{"compound": "hexagonal La₂O₃", "space_group": "P-3m1, trigonal", "system": "ε_[0001] = -1.2%, uniaxial", "experiment": "unstrained La2O3 (P-3m1): highest zone-centre phonon 408 cm⁻¹ (single crystal, Raman spectroscopy)", "method": "DFT (PBEsol)", "remark": "without LO-TO splitting", "maximum zone-center phonon frequency (no LO-TO splitting) [1/cm]": 441}
{"compound": "beta-Cr2N", "space_group": "P-31m", "experiment": "formation enthalpy -105.34 kJ/mol (298 K)", "method": "DFT (PBE)", "E_f [eV/atom]": -0.39}